Simulation summary

Compound	Space group	System	Functional	V/N [Å^3/atom]	observed
ClCsI₂Sn	Pnma, #62	-	r2SCAN+rVV10	40.2	-
GaLaPtSi₂	I4mm, #107	-	r²SCAN	19.0	-
CI₃Pa	C2/m, #12	-	r2SCAN+rVV10	32.8	-
Ba₂I₃PRb₂	R-3m, #166	-	r2SCAN+rVV10	43.4	-
AsMnZn	P4/nmm, #129	-	r²SCAN	16.1	-
H₄MgSr	Cmc2₁, #36	-	PBE	12.6	-
Mn3Ni2Si	Fd-3m	-	r²SCAN	12.7	-
SrZrO2	R3m	-	r²SCAN	19.2	-
Ni₂Ta	I4/mmm, #139	+1% uniaxial strain along [110]	PBEsol	12.8	unstrained Ni2Ta (I4/mmm): volume 13.11 Å³/atom (diffraction)
BH₅Mg	P2₁, #4	-	r²SCAN	9.0	-
CuI	Cmcm	-	r2SCAN+rVV10	27.3	CuI (F-43m): volume 27.74 Å³/atom (diffraction)
Au₂NaSi₂	I4/mmm, #139	-	r²SCAN	18.6	-
AlCu₂Sc	Fm-3m, #225	-	r²SCAN	14.6	-
K2Pb2O3	I213	no spin	PBE	23.0	K2Pb2O3 (I213): volume 21.31 Å³/atom (diffraction)
Pb₂SSnTe₂	P-3m1, #164	-	PBEsol	29.9	-
ScFeRh2	P4/mmm	-	PBE	15.2	-
NW₂	I4₁/amd, #141	-	PBEsol	11.9	-
Hf3TaB8	P6/mmm	-	PET-OMAD-S (machine-learned potential)	9.5	-
CoO₈P₂Si	C2, #5	-	r²SCAN	13.6	-
BrFPb	P4/nmm, #129	-	PBE	24.6	volume 22.10 Å³/atom (diffraction)
Rh5Zn2Ga37	P422	-	r²SCAN	17.4	-
CaLiS₄Ta	Pnma, #62	-	r²SCAN	24.4	-
AgF₄Mn	P2₁/c, #14	-	r2SCAN+rVV10	12.9	-
rock-salt LaO	Fm-3m, #225	-	r²SCAN	17.1	-